## lanthanum gadolinium nitride La₅GdN₆ (P1)
r²SCAN shifted to the HSE06 gap results
calculated energy difference ΔE (absorption onset minus band gap): 0.09 eV
direct absorption onset at α = 10 μm⁻¹: 2.08 eV
direct absorption coefficient at 589 nm: 11 per μm
photovoltaic efficiency limit of a 0.5 μm film from direct optical transitions: 27.2 %

## HoVO4 (I41/amd)
r²SCAN results
Ho 5d electron count per atom (filled states): 1.1
Ho 5d-band center vs. VBM (occupied states): -2.63 eV
V 3d electron count per atom (filled states): 2.9
V 3d-band center vs. VBM (occupied states): -3.03 eV
O 2p electron count per atom (filled states): 4.8
O 2p-band center vs. VBM (occupied states): -1.96 eV

## K₃B₆O₁₀Br (R3m)
rev-vdW-DF2 results
average volume per atom: 13.1 A^3/atom
observed: volume = 13.12 Å³/atom (296 K, diffraction)

## ZnTe(001) contacted by V₂AlC
r²SCAN results
energy per unit interface area: 0.69 J/m²

## zinc blende Si₀.₅Ge₀.₅, biaxially strained by +1.2% in the (111) plane
r²SCAN results
min. optical phonon freq. at Γ (imag. as negative): 404.6 cm-1
mean κ_lat (T = 300 K): 119.2 W/(m K)
κL perpendicular to c at room temperature: 117.9 W/(m K)
κL along the c axis at room temperature: 121.9 W/(m K)
lattice thermal conductivity (κxx + κyy + κzz)/3 at room temperature with one isotope per element: 181.1 W/(m K)

## aluminum antimonide AlSb, Pb_{Al} center, 1 of 27 replaced
LDA results
remark: doubtful: it includes the strain energy of another functional's geometry
energy of substitution: 1.30 eV

## calcium platinum arsenide Ca₃Pt₄As₄ (Pmmm)
r²SCAN results
intraband plasma frequency: 2.86 eV
rms electron group velocity at EF: 3.40 ×10⁵ m/s
resistivity–mean free path product (ρλ): 25.3 ×10⁻¹⁶ Ω m²
minimum plasma frequency: 2.34 eV
highest plasma frequency ωp in any direction: 3.42 eV
product of resistivity and electron mean free path along the most favourable axis: 17.5 ×10⁻¹⁶ Ω m²

## Y2Pt6Ga (C2/m)
r²SCAN results
real part of the relative permittivity at 633 nm: -1.0
imaginary relative permittivity (2nk) at 633 nm: 26

## barium ruthenium oxide BaRuO₅ (R3̄c)
r²SCAN results
effective mass of electrons in the (001) plane: 7.3 m_e
conduction-band effective mass along c: 4.4 m_e

## Rb₂TiIBr₅ (I4mm)
r²SCAN+rVV10 results
effective mass of electrons in the (001) plane: 3.3 m_e
conduction-band effective mass along c: 1.9 m_e

## C₁₃H₁₁N₃O₃ (Pc)
r²SCAN+rVV10 results
elastic modulus c46: 0.1 GPa

## CaRu₂GeP (I4mm)
MS-PBEl results
heat of formation: -0.72 eV per atom